PdLaGe (space group I4$_1$md); DFT (r2SCAN); interband contribution to ε$_2$ at 0.5 eV: 53; interband contribution to ε$_2$ at 0.75 eV: 46; interband contribution to ε$_2$ at 1 eV: 32; interband contribution to ε$_2$ at 1.25 eV: 28; interband contribution to ε$_2$ at 1.5 eV: 21; interband contribution to ε$_2$ at 2 eV: 8.8
Cu$_3$Pt$_4$ (space group C2/m); DFT (r2SCAN); Pt 5d PDOS per atom integrated over occupied states: 9.1; occupied Pt 5d band center relative to the Fermi level: -3.24 eV; Cu 3d PDOS per atom integrated over occupied states: 9.7; occupied Cu 3d band center relative to the Fermi level: -2.41 eV
BaSrAg4Al2 (space group C2/m), 2 + 2 superlattice; PET-OMat-S (machine-learned potential); bulk elastic modulus: 36 GPa
2H-GaSb; r2SCAN+rVV10; average phonon frequency of the Ga atoms: 166 cm-1; average phonon frequency of the Sb atoms: 129 cm-1
Cd4HgO5 (space group C2/m); DFT (r2SCAN) (remark: doubtful: the average over energy may be far from the value at the Fermi level itself, and can even change the other way); density of electronic states g(E) within roughly 0.2 eV on either side of the Fermi level: 0.265 states/eV per atom
Fe2Ru3RhSn2 (space group P-4m2), double counting: fixed, kelvin: 600; PBEsol+DMFT at 600 K with a fixed double counting; relative DMFT spectral weight of the magnetic ions at the poorer gap edge (taken as 0 for no gap or a gap set by a wide band): 0.00 %
La$_6$O$_5$N (space group C2/m); DFT (r2SCAN); product of resistivity and electron mean free path along the least favourable axis: 12.0 ×10⁻¹⁶ Ω m²
TiSHCl (space group R3m); r2SCAN+D3(BJ); ΔE$_f$: -1.31 eV per atom
Hg$_2$As$_3$Br (space group C2/c), O at the Br position (O$_\text{Br}$), under the most favorable growth conditions for the defect; r2SCAN+rVV10 with HSE06 band edges; formation energy at the VBM for charge state +1: 0.79 eV; formation energy at the VBM for charge state 0: 2.10 eV; formation energy at the VBM for charge state -1: 2.89 eV
WI6 (space group P-31m); hybrid DFT (HSE06); calculated VBM–CBM gap: 0.10 eV
NiCaBa (space group P2$_1$/m), uniaxial strain ∥ [100]: +2%; GAM; minimum optical phonon frequency ω$_{min}$ at the Γ point (imaginary modes negative): 50.18 cm-1
Ir$_5$Hf$_4$Ca (space group P4/mmm); DFT (r2SCAN); calculated VBM–CBM gap: 0.00 eV
AgMgUS4 (space group Imma); DFT (r2SCAN); electron m* (∥ c): 3.2 m_e; effective electron mass in the a direction: 4.1 m_e; effective mass of electrons along the crystallographic b axis: 49 m_e
YbFe(PO4)2 (space group C2/m); r2SCAN+U; energy above the hull (EAH): 39 meV/atom; ρ$_{calc}$: 4.90 g/cm³
Ag$_3$PS$_4$ (space group I$\bar{4}$2m), -2% biaxial strain parallel to (001); hybrid DFT (HSE06); calculated minimum direct band gap: 2.590 eV; E$_{strain}$: 2.908 meV/atom; average in-plane stress (tensile positive): -1.042 GPa; vs experimental value: unstrained Ag3PS4 (Pmn21): band gap 2.43 eV (powder, diffuse reflectance)
CoSbSe (space group Pca2$_1$); hybrid DFT (HSE06); calculated min. direct gap: 1.28 eV
C$_{10}$H$_{15}$NO (space group P2$_1$); r2SCAN+rVV10; elastic tensor component C$_{11}$: 13.7 GPa; elastic tensor component C$_{12}$: 11.4 GPa; elastic tensor component C$_{13}$: 9.3 GPa; elastic tensor component C$_{22}$: 16.4 GPa; elastic tensor component C$_{23}$: 12.6 GPa; elastic tensor component C$_{33}$: 28.2 GPa
GaRh$_3$ (space group Pm$\bar{3}$m); HSE12s; density of electronic states g(E) within roughly 0.2 eV on either side of the Fermi level: 0.597 states/eV per atom; mean carrier speed at the Fermi energy: 5.074 10⁵ m/s
CsO (space group Cmce), (110)-oriented surface, film thickness 15.9 Å; hybrid DFT (HSE06); surface EA: 0.64 eV
Na2Ni3(PO4)2(OH)2 (space group C2/m); r2SCAN+U; c$_V$(298 K): 0.697 kJ/(kg K)
La2W3O12 (space group C2/c); DFT (r2SCAN); elastic tensor component C$_{46}$: -4.1 GPa
CsIO3 (space group Pmn21); DFT (r2SCAN); elastic tensor component C$_{44}$: 15.8 GPa; elastic tensor component C$_{55}$: 11.2 GPa; elastic tensor component C$_{66}$: 18.5 GPa
Ca3CuAg (space group Pmc21), (010) surface; r2SCAN+rVV10; work function Φ: 2.94 eV
Sc$_3$SbSe$_2$ (space group Immm), under 0.5 GPa; DFT (r2SCAN); minimum optical phonon frequency ω$_{min}$ at the Γ point (imaginary modes negative): 76.98 cm-1